Ti2IrPd2PtAl2 (space group P-4m2)
functional: r²SCAN
quadrupole coupling size (Al): 1.34 MHz
highest NQR line (Al): 0.384 MHz

SrAg2GaSn (space group C2)
functional: r2SCAN+D3(BJ)-ATM
density of states within about 0.4 eV of the Fermi level: 0.389 states/eV per atom

Ba2Zn2O2TeSe (space group P3m1), electron transport
functional: r2SCAN + spin-orbit coupling
Seebeck coefficient at 300 K (doping 1e+18 per cm³): -354 μV/K
Seebeck coefficient at 300 K (doping 1e+19 per cm³): -173 μV/K
Seebeck coefficient at 300 K (doping 1e+20 per cm³): -44 μV/K

dolomite-type SrSn(BO3)2 (space group R-3), interstitial Al
functional: r2SCAN, against HSE06's band edges
defect's donor level, below the conduction-band bottom: 1.75 eV
defect's acceptor level, above the valence-band top: 4.02 eV
defect's deepest level, from the nearer band edge: 2.18 eV

Pr5O4(TeO3)2Br3 (space group C2/m)
functional: r2SCAN shifted to the HSE06 gap
refractive index at 589 nm (at 25° from c): 2.00
refractive index at 589 nm (along b): 2.06
refractive index at 589 nm (at 22° from a): 2.09

ScSbNi2O6 (space group R3), -1% equibiaxial strain in (11-20)
functional: r2SCAN+rVV10
remark: not the ground state
largest spin moment on one atom: 1.675 μB
observed: ScSbNi2O6 (R3): ordered moment = 1.87 μB (for Ni, in a helical model with equal moments, at 1.7 K, by neutron diffraction, on a powder)

LaMg6Zn2 (space group P4/mmm)
functional: r²SCAN
colour CIELAB (L*): 89
colour CIELAB (a*): 1
colour CIELAB (b*): -3
colour CIELAB (C*): 3

Zr4C3N (space group R-3m)
functional: r²SCAN
magnetic moment: 0.00 μB/atom

BaSr2Al2Sn2 (space group Immm)
functional: PBEsol + spin-orbit coupling
plasma energy (a): 2.9 eV
plasma energy (b): 2.3 eV
plasma energy (c): 0.93 eV

K8Bi3Ta5O24 (space group Pm-3m), start: r²SCAN, carriers: electrons
functional: G0W0@r2SCAN
electron mass by G0W0, in the lightest direction: 0.28 mₑ
electron mass by G0W0, in the heaviest direction: 0.28 mₑ
assured density-of-states mass of the electrons by G0W0: 0.44 mₑ
complexity factor of the electrons by G0W0: 2
assured complexity factor of the electrons by G0W0: 2

Gd(SO4)(OH) (space group P21/c)
functional: r²SCAN
nearest neighbours (H–O): 0.97 Å
nearest neighbours (S–O): 1.46 Å
nearest neighbours (Gd–O): 2.32 Å

(110)-oriented Mg2Sc2Cu surface (space group I4/mmm), 4.6 Å thick layer
functional: r²SCAN
density of states within about 0.2 eV of the Fermi level: 0.908 states/eV per atom

AuSn2As (space group R-3m)
functional: r²SCAN
states at the Fermi level: 0.30 per eV per atom

Sc3Ru2Co (space group Cmmm)
functional: HSE
density of states within about 0.4 eV of the Fermi level: 0.438 states/eV per atom

AmZr7O16 (space group P1)
functional: r²SCAN
electrons per atom (filled shells, Am 6d): 1.3
band centre from the valence band top (filled shells, Am 6d): -3.93 eV
electrons per atom (filled shells, Am 5f): 5.8
band centre from the valence band top (filled shells, Am 5f): -1.00 eV
electrons per atom (filled shells, Zr 4d): 1.7
band centre from the valence band top (filled shells, Zr 4d): -3.79 eV

Na2CsNbO4 (space group I-42m)
functional: BLYP+D3(BJ)
lowest optical phonon at the zone centre (negative if imaginary): 93.40 cm⁻¹
mean electronic relative permittivity: 2.966
long-wavelength refractive index (mean over directions): 1.722
birefringence (extraordinary less ordinary index): 0.015